Calculations on AuTiF6 (C2/m) with DFT-HSE06 yield a calculated Eg of 3.07 eV.
With r²SCAN+rVV10, we obtain for hexagonal Mg(10-10) on a tetragonal Cr5B3(112) substrate a work of interfacial separation of 2.90 J m-2, a shortest film–substrate distance of 2.38 Å and a V_CPD of -1.30 eV.
With DFT-r2SCAN, we obtain for RhPdInSn (F-43m, cubic) (remark: metallic, and in good metals electrons carry most of the heat) a B/G of 4.83, a vl of 4.17 km/s, a sound velocity vT (shear mode) of 1.68 km/s, an average elastic wave velocity vm of 1.90 km/s, a TD of 219 K and a minimum phonon thermal conductivity of 0.63 W/m·K.
Calculations on ordered In0.75Ga0.25Te0.25Se0.25S0.5 (Cm, monoclinic) with r²SCAN+D3(BJ) yield an atomic volume of 28.7 Å³ per atom.
Calculations on VNiZn2 (P4mm) with DFT-r2SCAN yield a shortest Ni–Zn bond length of 2.50 Å, a shortest V–Ni bond length of 2.54 Å and a NN Zn–Zn separation of 2.64 Å.
With r²SCAN+U, we obtain for NiPdTeO6 (P4_2nm, tetragonal) a G of 75.7 GPa, a tensile modulus of 202 GPa, a Poisson coefficient of 0.33, a mass per unit volume of 6.69 g cm⁻³, a B of 199 GPa and an elastic anisotropy index Aᵁ of 7.4.
Calculations on CS2 (P42/mnm) with HSE06+D3 yield a calculated Eg (direct) of 4.076 eV, an elastic stiffness constant C11 of 2.16 GPa, an elastic stiffness constant C12 of 2.26 GPa, an elastic stiffness constant C13 of 3.41 GPa, an elastic stiffness constant C33 of 5.88 GPa and an elastic stiffness constant C44 of 1.15 GPa.
Measurements on C5H6NO3P (Pna21) find a volume of 10.07 Å³/atom (295 K, diffraction). With r²SCAN+rVV10, we obtain for C5H6NO3P (Pna2_1, orthorhombic) an atomic volume of 9.5 Å³ per atom.
With r²SCAN+rVV10 with HSE06 band edges, we obtain for N on Se's site in Tl2GeSe3 (P-1) (site 2i at 0.22 0.97 0.49) (remark: further charges may be stable) an E(0/-) - E_VBM of 0.09 eV and an E_CBM - E(0/-) of 1.51 eV.
With rVV10, we obtain for SnB2O3Br2 (P31m, trigonal) a calculated Eg of 0.22 eV.
Calculations on BaNi3Ga2 (C2/m, monoclinic) with DFT-r2SCAN yield an unscreened Drude plasma energy of 3.50 eV, a minimum unscreened ħω_p over polarizations of 1.80 eV, a first (lowest) plasmon energy of 11.28 eV, a plasmonic quality factor −ε1/ε2 at 633 nm of 0.33, a solar absorptance of an opaque sample of 41 % and a fraction of daylight transmitted by a 10-nm-thick film of 34 %.
With r²SCAN+U, we obtain for CuZnAs2O7 (P2_1/c, monoclinic) an atomic volume of 12.1 Å³ per atom.
Calculations on Cu6As2PS7 (P1, triclinic) (near pair) with r²SCAN+SOC yield an electronic density of states near the Fermi level (within about 0.4 eV) of 0.290 states/eV per atom.
With DFT-r2SCAN, we obtain for double perovskite La2NiIrO6 a shortest Ir–O bond length of 2.00 Å, a shortest Ni–O bond length of 2.03 Å and a shortest La–O bond length of 2.41 Å.
Calculations on TiNb2Mn3 (P4/mmm, tetragonal) with PBEsol+SOC yield an electronic density of states near the Fermi level (within about 0.2 eV) of 0.712 states/eV per atom, a largest local spin magnetic moment μ_spin of 0.202 μB and a magnitude of the largest atomic orbital magnetic moment of 0.005 μB.
With MACE-MPA-0 (machine-learned potential), we obtain for ReMoPSb3 (Cm) a B0 of 115 GPa.